Calculated properties

HSE06 predicts that LiCuF2 (space group R-3m) has a theoretical least direct gap of 4.61 eV.
PBE predicts that Pd3VB (space group Pm-3m, no. 221) has a volume of 14 Å³ per atom.
r²SCAN predicts that Y2Ca4Se7 (space group P-1, no. 2) has a density of 4.14 g/cm³, an energy above competing phases of 12 meV/atom and a cohesive energy of 4.90 eV/atom.
r2SCAN+U predicts that CrMnLi2O4 (space group P-1, no. 2) has a density of 4.29 g/cm³.
rSCAN predicts that Hf2CrCN2 (space group P3m1, no. 156) has a density of states within about 0.4 eV of the Fermi level of 0.160 states/eV per atom, a spin polarisation near the Fermi level of -54.96 % and a largest spin moment on one atom of 2.341 μB.
r2SCANh predicts that CuZn2GaSe4 (space group P2221) has a theoretical least direct gap of 1.54 eV, a density of 5.42 g/cm³ and an energy above competing phases of 3 meV/atom.
HSE06@PBE predicts that beta-Li3N (space group P6_3/mmc, no. 194) (under uniaxial strain of +3% in the [1-100] direction) has a theoretical band gap of 2.2 eV. Experimentally, unstrained Li3N (P6/mmm) has a band gap of 2.2 eV (300 K).
r²SCAN predicts that Nb2BiAcO8 (space group C2, no. 5) has a volume of 14 Å³ per atom.
r²SCAN gives AlB2N2P (space group I-4m2, no. 119) an energy of formation of -0.7 eV per atom.
PBEsol gives AlPt2Ca2 (space group Immm, no. 71) a resistivity at 300 K of a square wire 8 nm wide of 12.5 μΩ cm.
r2SCAN+U predicts that Mn2O4H (space group Cc, no. 9) has a largest atomic moment of 3.16 μB, a magnetisation of 1.34 T, a size of the spin polarisation at Fermi level of 100 % and a lead of parallel spins over the best other order of 52 meV per magnetic atom.
r2SCANh gives CdHgK2Sb2 (space group P-4m2, no. 115) a density of 5.47 g/cm³.
r2SCAN+rVV10 gives BiAgSeCl2 (space group Cmcm, no. 63) a volume of 25 Å³ per atom.
PET-OMat-S (machine-learned potential) predicts that rock-salt HfN (ε = +1.6% along [110], all other strain components zero) has a lowest optical phonon at the zone centre (negative if imaginary) of 455.3 cm⁻¹.
PBEsol gives fluorite-type CoSi2 (space group Fm-3m, no. 225) (under uniaxial strain of +0.75% in the [001] direction) a lowest optical phonon at the zone centre (negative if imaginary) of 331.9 cm⁻¹, a resistivity from phonons at 300 K (in the basal plane) of 9.234 μΩ cm, a resistivity from phonons at 300 K (along c) of 9.011 μΩ cm, an electron-phonon coupling constant λ of 0.379 and an electrons' mean free path at 300 K of 10.74 nm. As measured, unstrained CoSi2 (Fm-3m) has a resistivity of 15 μΩ cm (single crystal, 298 K, high residual resistivity from defects). As measured, unstrained CoSi2 (fluorite, Fm-3m) has a resistivity of 15 μΩ cm (298 K, approximate).
HSE06 gives BiTeF (space group R-3m, no. 166) a theoretical least direct gap of 1.76 eV.
r²SCAN gives Co3Ca2O8 (space group R-3m, no. 166) (remark: the magnetic order is undecided) a largest atomic moment of 0.79 μB, a magnetisation of 0.24 T and a lead of parallel spins over the best other order of -0.2 meV per magnetic atom.
anisotropic Eliashberg theory in PBEsol gives C14 Mg2Y a superconducting temperature by anisotropic Eliashberg theory of 0.7 K.
PBE gives CdTe (space group P-3m1) a volume of 37 Å³ per atom. As measured, CdTe (F-43m) has a volume of 34.01 Å³/atom (diffraction).
r²SCAN predicts that Pt6Rb7Sb4 (space group R-3m, no. 166) has an energy of formation of -0.4 eV per atom.
PBE predicts that spinel In2HgS4 has a density of 5.50 g/cm³, an energy above competing phases of -23 meV/atom and a cohesive energy of 2.90 eV/atom. When it is measured, the density is 5.79 g/cm³ (spinel).
r²SCAN predicts that LuS2 (space group P2_1/c, no. 14) has a density of 6.93 g/cm³, an energy above competing phases of 80 meV/atom and a cohesive energy of 5.27 eV/atom.
PBEsol+D3(BJ) predicts that δ-SnAu (space group P6_3/mmc, no. 194) (at 6 GPa) has a volume of 21 Å³ per atom. Measurements on SnAu (P63/mmc) at ambient pressure find a volume of 22.35 Å³/atom (diffraction).
PBEsol+DMFT at 600 K with a fixed double counting, paramagnetic predicts that ThCr2Si2-type Ni2BaAs2 has a paramagnet's gap by DMFT of 0.0 eV, a mass enhancement by DMFT of 1.2, an electronic heat capacity coefficient γ by DMFT, per formula unit of 9.8 mJ/(mol K²), a largest instantaneous local moment along one axis by DMFT of 1.00 μB and a paramagnet's largest lasting local moment along one axis by DMFT of 0.1 μB. Experimentally, it has a band gap of 0 eV (metallic, no gap).
r2SCAN+rVV10 predicts that YBF (space group R-3m, no. 166) has a net moment of 0.0 μB per atom.
r²SCAN gives HfNa2S3 (space group C2/m, no. 12) a volume of 21 Å³ per atom.
r²SCAN predicts that ScNaS2 (space group I4_1/amd, no. 141) has an energy of formation of -1.9 eV per atom.
PET-MAD-S 1.6 (machine-learned potential) predicts that rutile WO2 (ε_biax = +1.6% in the (001) plane) has an energy relative to the unstrained cell of 11.75 meV/atom and a mean in-plane stress, positive in tension of 10.53 GPa.
r²SCAN gives AlB2-type VB2 (space group P6/mmm) (-0.75% uniaxial strain along [11-20]) a lowest optical phonon at the zone centre (negative if imaginary) of 475.8 cm⁻¹, an electron-phonon coupling constant λ of 0.323 and an electrons' mean free path at 300 K of 9.440 nm.
PBEsol gives TiTaAl2 (space group I4/mmm) (remark: without LO-TO splitting) a top optical phonon of 321 cm⁻¹.
r²SCAN gives BaPbTeO6 (space group P312) an energy of formation of -1.6 eV per atom.
r²SCAN predicts that NaOH (space group Cm, no. 8) has a volume of 10 Å³ per atom. Measurements on NaOH (P21/m) find a volume of 10.98 Å³/atom (diffraction).